Calculated properties

1. MgSi$_2$H$_2$Br$_2$ in R$\bar{3}$m: r2SCAN+rVV10 net magnetization 0.00 Bohr magnetons per atom
2. NaCeP$_4$O$_{12}$ in P2$_1$/c: r2SCAN+U net magnetization 0.06 Bohr magnetons per atom
3. Zr$_4$CoSn in P4/mcc: r2SCAN meta-GGA net magnetization 0.00 Bohr magnetons per atom
4. Zr$_2$Mo in C2/m: r2SCAN meta-GGA net magnetization 0.27 Bohr magnetons per atom
5. RuAl12 in Im-3: r2SCAN meta-GGA net magnetization 0.00 Bohr magnetons per atom
6. Ta$_5$Mn in C2/m: r2SCAN meta-GGA net magnetization 0.00 Bohr magnetons per atom
7. Y5Ge2Sb in I4/mcm: r2SCAN meta-GGA net magnetization 0.24 Bohr magnetons per atom
8. RbMnSn$_2$I$_8$ in P$\bar{1}$: r2SCAN+U+rVV10 net magnetization 0.00 Bohr magnetons per atom
9. Na$_3$MoO$_4$ in I$\bar{4}$2m, in the unit cell of Na$_3$CrO$_4$: DFT-LDA net magnetization 0.11 Bohr magnetons per atom
10. NdFeO3 in Pnma: r2SCAN meta-GGA (remark: 4f moments left out) net magnetization 0.00 Bohr magnetons per atom
11. Sr$_8$Ga$_3$ in P$\bar{1}$: r2SCAN meta-GGA net magnetization 0.00 Bohr magnetons per atom
12. (NF3)(CF4) in Cm: r2SCAN+rVV10 net magnetization 0.00 Bohr magnetons per atom
13. Co$_2$Sn in Pnma: r2SCAN meta-GGA net magnetization 0.00 Bohr magnetons per atom [expt.: Co2Sn (P63/mmc): saturation moment per atom 0.2667 μB (polycrystal, 10 K, magnetometry)]
14. Sr3BiMn2Ti2O12 in C2/m: r2SCAN+U net magnetization 0.00 Bohr magnetons per atom
15. VZn$_8$ in I4/mmm: r2SCAN meta-GGA net magnetization 0.00 Bohr magnetons per atom
16. CoIr3 in Pmmn: r2SCAN meta-GGA net magnetization 0.72 Bohr magnetons per atom
17. Rb$_5$PuO$_6$ in C2/m: r2SCAN+U net magnetization 0.08 Bohr magnetons per atom
18. Tl$_2$NiPd$_3$Se$_6$ in P$\bar{3}$m1: r2SCAN meta-GGA net magnetization 0.00 Bohr magnetons per atom
19. Ca3Mg in P63/mmc: r2SCAN meta-GGA net magnetization 0.05 Bohr magnetons per atom
20. Sr3FeMoO7 in I4mm: r2SCAN+U net magnetization 0.00 Bohr magnetons per atom
21. WCrFeAl in F$\bar{4}$3m, (110) surface, thickness t = 4.1 Å: DFT (PBEsol) net magnetization 0.69 Bohr magnetons per atom
22. VRu$_8$Si$_7$ in Pm$\bar{3}$m: r2SCAN meta-GGA net magnetization 0.00 Bohr magnetons per atom
23. Fr$_2$CuF$_5$ in P4/mmm: r2SCAN+SOC net magnetization 0.22 Bohr magnetons per atom
24. Ta5S8 in C2/m: r2SCAN+rVV10 net magnetization 0.00 Bohr magnetons per atom